{"compound": "MnCoAl2", "space_group": "I4/mmm", "method": "r2SCAN", "maximum sphere-projected spin moment [μB]": 3.12}
{"compound": "Sr2YMnS5", "space_group": "Cmc21", "method": "r2SCAN", "maximum sphere-projected spin moment [μB]": 3.44, "energy by which the best altermagnetic configuration is favored over the best non-altermagnetic one [meV per magnetic atom]": -36}
{"compound": "Ti6NbSb", "space_group": "Amm2", "method": "r2SCAN", "maximum sphere-projected spin moment [μB]": 0.79}
{"compound": "AgPd6V", "space_group": "P4/mmm", "method": "r2SCAN", "maximum sphere-projected spin moment [μB]": 1.45}
{"compound": "Fe3Y2Ge4", "space_group": "Cmce", "method": "r2SCAN", "maximum sphere-projected spin moment [μB]": 2.64, "energy by which the best altermagnetic configuration is favored over the best non-altermagnetic one [meV per magnetic atom]": -11}
{"compound": "MnMg2Te3", "space_group": "Cc", "method": "r²SCAN+rVV10", "maximum sphere-projected spin moment [μB]": 4.38, "energy by which the best altermagnetic configuration is favored over the best non-altermagnetic one [meV per magnetic atom]": -1.5}
{"compound": "huebnerite WMnO4", "lab value": "ordered moment = 4.6 μB (for Mn, at a low temperature, by neutron powder diffraction, on a polycrystal)", "method": "r²SCAN+U", "maximum sphere-projected spin moment [μB]": 4.18}
{"compound": "Mn2SrP2", "space_group": "I4/mmm", "method": "r2SCAN", "maximum sphere-projected spin moment [μB]": 3.63}
{"compound": "MnZnSiO5", "space_group": "P-1", "method": "r²SCAN+U", "maximum sphere-projected spin moment [μB]": 2.57}
{"compound": "Mn2Tl3Cl2F5", "space_group": "I4/mmm", "method": "r²SCAN+U+rVV10", "maximum sphere-projected spin moment [μB]": 4.20}
{"compound": "CrMgLu2O6", "space_group": "P-1", "method": "r²SCAN+U", "maximum sphere-projected spin moment [μB]": 1.68}
{"compound": "Cr2LiN3", "space_group": "Cmcm", "method": "r2SCAN", "maximum sphere-projected spin moment [μB]": 1.59, "energy by which the best altermagnetic configuration is favored over the best non-altermagnetic one [meV per magnetic atom]": -130}
{"compound": "ZrScY2", "space_group": "P4mm", "method": "r2SCAN", "maximum sphere-projected spin moment [μB]": 0.45}